compound & space group & method & remark & result & measured \\
\hline
β-NaFeO2 & - & DFT-r2SCAN & - & Neel temperature 923 K; mean field temperature 1440 K; Curie Weiss temperature -1360 K; magnon bandwidth 163 meV; fastest magnon speed 49 km/s & Néel temperature 723 K (β, weak ferromagnetism sets in at same temperature) \\
tetragonal ZnRuTeO6 & P4_2nm, #102 & DFT-r2SCAN & - & Neel temperature 18 K; mean field temperature 33 K; Curie Weiss temperature -74 K; magnon bandwidth 12 meV; fastest magnon speed 5.1 km/s; slowest magnon speed 3.2 km/s & - \\
Li4RhGeO6 & C2 & DFT-r2SCAN & - & Neel temperature 29 K; mean field temperature 46 K; Curie Weiss temperature 40 K; magnon bandwidth 45 meV; fastest magnon speed 3.9 km/s; slowest magnon speed 1.0 km/s & - \\
RbGd2CuSeS3 & Cmcm & DFT-r2SCAN & - & Neel temperature 8.8 K; mean field temperature 14 K; Curie Weiss temperature -18 K; magnon bandwidth 1.1 meV; fastest magnon speed 0.55 km/s; slowest magnon speed 0.35 km/s & - \\
Sc3MgFe & Pmma & DFT-r2SCAN & - & Neel temperature 474 K; mean field temperature 826 K; Curie Weiss temperature 494 K; magnon bandwidth 314 meV; fastest magnon speed 45 km/s & - \\
monoclinic KLiFeCl5 & C2/c, #15 & r2SCAN+U+rVV10 & - & Neel temperature 8.6 K; mean field temperature 12 K; Curie Weiss temperature -9.5 K; magnon bandwidth 1.3 meV; fastest magnon speed 0.94 km/s; slowest magnon speed 0.32 km/s & - \\
monoclinic ZrNbCo2 & P2_1/m, #11 & DFT-r2SCAN & The state that began with all its spins parallel has moments of quite other sizes, and lies 32 meV per spin above this order in r2SCAN, which is far less than in the model. So its spins don't follow the model, and none of these values can be relied on & Neel temperature 295 K; mean field temperature 386 K; Curie Weiss temperature -167 K & - \\
cubic LaMn3Sc4O12 & Im-3, #204 & r2SCAN+U & - & Neel temperature 35 K; mean field temperature 52 K; Curie Weiss temperature -47 K; magnon bandwidth 7.1 meV; fastest magnon speed 2.3 km/s & - \\
rhombohedral MgMnSc4S8 & R3m, #160 & DFT-r2SCAN & - & Neel temperature 17 K; mean field temperature 26 K; Curie Weiss temperature -35 K; magnon bandwidth 3.2 meV; fastest magnon speed 2.9 km/s; slowest magnon speed 1.1 km/s & - \\
rhombohedral Gd2(CN2)3 & R-3c, #167 & DFT-r2SCAN & - & Neel temperature 6.5 K; mean field temperature 10 K; Curie Weiss temperature -9.1 K; magnon bandwidth 0.75 meV; fastest magnon speed 0.27 km/s & - \\
AgMn2InS4 & I-42m & DFT-r2SCAN & - & Neel temperature 231 K; mean field temperature 361 K; Curie Weiss temperature -373 K; magnon bandwidth 39 meV; fastest magnon speed 17 km/s; slowest magnon speed 8.7 km/s & - \\
trilayer nickelate La4Ni3O8 & - & DFT-r2SCAN & - & Neel temperature 300 K; mean field temperature 727 K; Curie Weiss temperature 141 K; magnon bandwidth 504 meV; fastest magnon speed 54 km/s; slowest magnon speed 0.93 km/s & Néel temperature 105 K (from the heat capacity) \\
cubic TiCo2Zn & Fm-3m, #225 & DFT-r2SCAN & The state that began with all its spins parallel has lost its moments, and lies 40 meV per spin above this order in r2SCAN, which is far less than parallel spins do in the model. So its spins don't follow the model, and none of these values can be relied on & Neel temperature 349 K; mean field temperature 444 K & - \\
monoclinic CsMnInBr4 & P2_1/m, #11 & r2SCAN+U+rVV10 & - & Neel temperature 2.3 K; mean field temperature 4.6 K; Curie Weiss temperature -7.3 K & - \\